DFT results

| Compound | Symmetry | System | Theory | Remark | Result | experimental value |
|---|---|---|---|---|---|---|
| LuOH | R-3m | - | HSE06 | - | volume 11.8 Å³/atom | - |
| Cd1 K2 Tl3 | Cm | - | r2SCAN | - | unscreened plasma energy of free electrons 2.40 eV; least unscreened plasma energy over polarisations 1.85 eV; lowest plasmon 8.50 eV; sunlight absorbed by an opaque piece 48 %; daylight through a 10 nm film 25 %; width of hyperbolic range 0.00 eV | - |
| a-La0.3Zr0.29Al0.24Hf0.17O1.73 | - | - | r2SCAN+rVV10 | a learned potential made the glass | density 5.98 g/cm³ | - |
| Au1 Ba1 Sb1 Se3 | P21/m | - | r2SCAN+rVV10 | - | volume 27.5 Å³/atom | - |
| Ce2 Co1 K2 O6 | C2/m | - | r2SCAN+U | - | energy above hull 113 meV/atom; density 4.46 g/cm³ | - |
| Ca1 Ir1 O3 | Cmcm | - | r2SCAN+D4 | - | volume 11.2 Å³/atom | volume 11.34 Å³/atom (298 K, diffraction) |
| In2 O3 | Pbca | - | GW (G0W0 from r2SCAN) | - | computed band gap 2.87 eV | In2 O3 (cubic, Ia-3): band gap 2.8 eV (direct) |
| LT-ZrMo2O8 | - | - | r2SCAN | without LO-TO splitting | highest zone-center phonon frequency 1015 cm-1 | - |
| platinum(100)/BaMoO3(100) junction | - | - | r2SCAN+rVV10 | - | work of separation 2.33 J/m²; shortest distance across 2.19 Å; contact potential 2.53 eV | - |
| montroseite VO(OH) | - | - | r2SCAN+U | - | energy above hull 0.0 meV/atom; density 3.96 g/cm³ | density 4 g/cm³ (montroseite) |
| Mg1 Sn5 Te6 | C2/m | v_Te, Wyckoff position 8j (0.24, 0.16, 0.24), chemical potential limit giving the lowest defect formation energy | r2SCAN+rVV10 with HSE06 band edges | - | formation energy with Fermi level at valence band top (charge +2) 1.48 eV | - |
| yttrium dodecaboride (110)/cubic carbon(100) junction, lattice match 3 | - | - | r2SCAN+rVV10 | - | shortest distance across 1.59 Å; interface dipole -0.663 eV | - |
| Al1 Ga1 Pd2 Sr1 | I-4m2 | - | rVV10 | - | volume 21.0 Å³/atom | - |
| As1 Ga1 In2 P2 | I-4m2 | - | r2SCAN-L | - | volume 24.8 Å³/atom | - |
| Cl6 Cs2 Rb1 Rh1 | Fm-3m | - | r2SCAN+rVV10 | - | mean electron effective mass 1.20 m_e | - |
| Sb2SO6 | Ccce | on the lattice of Sb2SeO6 | PBEsol | doubtful | hole mass (harmonic mean over directions) 1.553 m_e | - |
| Ba4 Sb1 Se8 Y1 | Cmmm | - | WC | - | computed band gap 0.00 eV | - |
| Mo4 Ta5 V1 | P4/mmm | - | r2SCAN | - | net magnetic moment 0.00 μB/atom | - |
| In4 Ni1 Sr1 | Cmcm | - | r2SCAN | - | plasma energy in r2SCAN 4.95 eV; resistivity at 300 K of a square wire 8 nm wide in r2SCAN 23.5 μΩ cm; phonon-limited resistivity at 77 K by Ziman's formula in r2SCAN 3.50 μΩ cm; Drude lifetime of the electrons at 300 K in r2SCAN 11.9 fs; rise of the phonon-limited resistivity with temperature at 300 K in r2SCAN 0.344 % per K; ratio of the highest to the lowest resistivity by direction in r2SCAN 2.44 | - |
| ZrTi3Sb2P2 | P3m1 | - | PBEsol with spin–orbit coupling | - | phonon-limited resistivity at 300 K 36.0 μΩ cm | - |
| Sn2Pb3Se2Te3 | R3m | -1.6% uniaxial strain along [1-100] | LDA | - | volume 29.2 Å³/atom | - |
| Ag1 Ba2 Cu1 F2 Te2 | P-4m2 | v_F^× (site 2 of 2), 32-atom simulation cell, with respect to the elemental phases | SevenNet-l3i5 (machine-learned potential) | - | formation energy 5.16 eV | - |
| Br12 Ca1 Cd3 Cs4 | Im-3m | - | r2SCAN with spin–orbit coupling | - | valence spin splitting 0.00 meV; valence spin splitting coefficient α 0.00 eV Å; conduction spin splitting 0.00 meV; conduction spin splitting coefficient α 0.00 eV Å | - |
| Au1 In1 Mg6 | P4/mmm | - | r2SCAN | - | field gradient Vzz (In) 3.07 ×10²¹ V/m²; field gradient's asymmetry (In) 0.00; quadrupole coupling size (In) 57.3 MHz; highest NQR line (In) 9.56 MHz | - |